- monoclinic Ag<sub>2</sub>ZnZr<sub>2</sub>F<sub>14</sub> (C2/m), (100)-oriented surface, AgF<sub>3</sub>-terminated, with Zr beneath, from the bulk band edges: DFT-HSE06 conduction band minimum below the vacuum level 6.43 eV
- cubic Cs<sub>2</sub>NaPmCl<sub>6</sub> (Fm-3m): r²SCAN+rVV10 splitting of the top two valence bands 0.00 eV
- Zn2I5Cl (C2): r²SCANh ε<sub>inf</sub> 4.04, lowest optical phonon frequency at Γ 34 1/cm, highest zone-centre vibrational frequency including the LO shift 285 1/cm
- trigonal BaZn<sub>2</sub>As<sub>2</sub> (P-3m1), +1% equibiaxial strain in (0001): TPSSh computed electronic band gap 0.74 eV [measured: unstrained BaZn2As2 (tetragonal ThCr2Si2-type (beta), I4/mmm): band gap 0.23 eV (ceramic, four-probe dc conductivity)]
- C15H22O (P21): r²SCAN+rVV10 minimum carbon–hydrogen bond distance d<sub>min</sub> 1.08 Å, minimum carbon–oxygen bond distance d<sub>min</sub> 1.23 Å, nearest-neighbour C–C distance 1.33 Å
- monoclinic C<sub>12</sub>H<sub>6</sub>Li<sub>2</sub>O<sub>4</sub> (P2<sub>1</sub>/c): r²SCAN+rVV10 b-axis electron effective mass 2.0 m₀, electron mass 10° off the a-axis 2.6 m₀, electron effective mass along a direction 10° from the reciprocal axis c* 9.2 m₀
- monoclinic GeS<sub>2</sub> (P2<sub>1</sub>/c): r²SCAN-L (remark: doubtful: it includes the strain energy of another functional's geometry) E<sub>f</sub> -0.39 eV atom⁻¹ [measured: GeS2 (phase not stated): formation enthalpy -125.4 kJ/mol, or -0.4332 eV/atom (298 K)]
- monoclinic NbSe<sub>3</sub> (P2<sub>1</sub>/m), at T = 600 K: r²SCAN+rVV10 size of cubic forces relative to harmonic forces in per cent for classical thermal motion 21, four-phonon scattering as a percentage of all scattering of heat-carrying phonons 7, percentage contribution of tunneling to thermal conductivity 10
- Ta2Fe3Ni (R-3m): DFT-r2SCAN D(E) averaged from about 0.4 eV below to about 0.4 eV above E<sub>F</sub> 0.872 states/eV per atom, spin polarisation near the Fermi level -12.13 %, maximum local spin moment 1.733 Bohr magnetons
- tetragonal Ni<sub>3</sub>CuZn<sub>2</sub> (P4/mmm): DFT-r2SCAN Re(ε) at 633 nm -8.8, imaginary part of the relative permittivity at 633 nm 15
- tetragonal ordered PbS<sub>0.4</sub>Se<sub>0.2</sub>Te<sub>0.4</sub> (I4mm), +2.4% equibiaxial strain in (110), other strain components zero: DFT-r2SCAN computed electronic band gap 0.88 eV
- hexagonal Cs<sub>3</sub>Cr<sub>2</sub>I<sub>9</sub> (P6<sub>3</sub>/mmc): DFT-HSE06 computed electronic band gap 1.78 eV
- tetragonal TiV<sub>4</sub>Cr (P4/mmm): DFT-r2SCAN local magnetic moment on Ti 0.09 Bohr magnetons
- tetragonal AgCuZnGeTe<sub>4</sub> (I-4), substitutional lead on the silver site (Pb<sub>Ag</sub>), substitution level 1/4: optPBE-vdW D(E) averaged from about 0.4 eV below to about 0.4 eV above E<sub>F</sub> 0.329 states/eV per atom
- SnGeSe4 (P-42c): HISS hole effective mass (harmonic mean over directions) 0.463 m₀
- Sr2CaTeO6 (P21/c), electrons: HSE06 + spin-orbit coupling peak relaxation-time-normalized power factor at 300 K 2.8 ×10¹⁰ W/(m K² s), peak relaxation-time-normalized power factor at 600 K 9.4 ×10¹⁰ W/(m K² s), peak relaxation-time-normalized power factor at 900 K 19 ×10¹⁰ W/(m K² s)
- Zr2AuCu (P4/mmm): AM05 avg. Fermi velocity v<sub>F</sub> 2.417 10⁵ m/s
- tetragonal NaCdAs (P4/nmm): DFT-HSE06 computed electronic band gap 0.44 eV
- tetragonal ordered Mg<sub>0.5</sub>Hg<sub>0.25</sub>Cd<sub>0.25</sub>Se (I-42m), negative charge carriers (e⁻): HSE06 + spin-orbit coupling Seebeck coefficient at 900 K and a carrier concentration of 1e+18 cm⁻³ -404 μV K⁻¹, Seebeck coefficient at 900 K and a carrier concentration of 1e+19 cm⁻³ -214 μV K⁻¹, Seebeck coefficient at 900 K and a carrier concentration of 1e+20 cm⁻³ -75 μV K⁻¹
- rhombohedral ordered InSe<sub>0.5</sub>S<sub>0.5</sub> (R3m), negative charge carriers (e⁻): r²SCAN + spin-orbit coupling (remark: The undoped crystal's own electrons and holes change the coefficient by 10 μV/K or more up to 10¹⁸ per cm³ at 300 K, up to 10¹⁹ at 600 K and up to 10²⁰ at 900 K, and the second set's often at heavier doping and lower temperature too. Those values hang on the gap, and on giving electrons and holes the same relaxation time. r2SCAN usually makes a gap too narrow. HSE06 gives these bands a gap of 0.49 eV) maximum PF/τ at 300 K with a Seebeck coefficient of at least 100 μV/K in magnitude 13 ×10¹⁰ W/(m K² s), maximum PF/τ at 600 K with a Seebeck coefficient of at least 100 μV/K in magnitude 64 ×10¹⁰ W/(m K² s)
- orthorhombic LaY<sub>2</sub>Ag<sub>2</sub> (Cmcm): DFT-r2SCAN R at λ = 450 nm 50 %, R at λ = 550 nm 51 %, R at λ = 633 nm 56 %, R at λ = 650 nm 56 %
- Ni2PtAl (P4/mmm): DFT-r2SCAN Ni 3d electron count per atom (filled states) 8.8, DOS-weighted average of E − E<sub>F</sub> over occupied Ni 3d states -1.86 eV, Pt 5d electron count per atom (filled states) 9.0, DOS-weighted average of E − E<sub>F</sub> over occupied Pt 5d states -4.12 eV, Al 3p electron count per atom (filled states) 2.3, DOS-weighted average of E − E<sub>F</sub> over occupied Al 3p states -4.63 eV
- Ca2ZnWO6 (C2/m): DFT-r2SCAN bulk modulus 155 GPa
- cubic PtN<sub>2</sub> (Pa-3), hole carriers: r²SCAN + spin-orbit coupling maximum PF/τ at 300 K with a Seebeck coefficient of at least 100 μV/K in magnitude 21 ×10¹⁰ W/(m K² s)